DFT results

At the r²SCAN with spin–orbit coupling level, MnFeNiSi in F4̄3m shows a net spin magnetization of 1.31 T. According to r²SCAN with spin–orbit coupling, ScTi₅Co₆ in Immm has a net spin magnetization of 0.33 T. According to r²SCAN with spin–orbit coupling, NiPt₅ in P6̄2m has a net spin magnetization of 0.39 T. According to r²SCAN with spin–orbit coupling, Ba₄CdRu₃O₁₂ in C2/m has a net spin magnetization of 0.08 T. According to r²SCAN with spin–orbit coupling, Ni₂Pd₃Au in P4/mmm has a net spin magnetization of 0.36 T. According to r²SCAN with spin–orbit coupling, Cr₂Te₃ in P3̄1c has a net spin magnetization of 0.55 T. When it is measured, the net moment is 0.8 μB/atom (from magnetisation measurements). At the r²SCAN with spin–orbit coupling level, CaAg5F8 in I-4 shows a net spin magnetization of 0.06 T. At the r²SCAN with spin–orbit coupling level, AgV₂(P₂O₇)₂ in P1̄ shows a net spin magnetization of 0.14 T. At the r²SCAN with spin–orbit coupling level, Hg₂TiV₂S₆ in C2/m shows a net spin magnetization of 0.12 T. At the r²SCAN with spin–orbit coupling level, TaCo3 in R-3m shows a net spin magnetization of 0.46 T. At the r²SCAN with spin–orbit coupling level, V₃NiP₄ in Pm shows a net spin magnetization of 0.10 T. At the r²SCAN with spin–orbit coupling level, MnAu₅Zn₆ in Immm shows a net spin magnetization of 0.26 T. According to r²SCAN with spin–orbit coupling, Ni5Pt2 in C2/c has a net spin magnetization of 0.64 T. According to r²SCAN with spin–orbit coupling, Ti₂Ni₃Rh₃ in Pmmm has a net spin magnetization of 0.21 T. At the r²SCAN with spin–orbit coupling level, FeNbTe2 in P21/c shows a net spin magnetization of 0.24 T. At the r²SCAN with spin–orbit coupling level, inverse Heusler Fe₂CoGe shows a net spin magnetization of 1.50 T. When it is measured, the saturation moment per atom is 1.25 μB (polycrystal, 5 K, SQUID magnetometry at 5 T).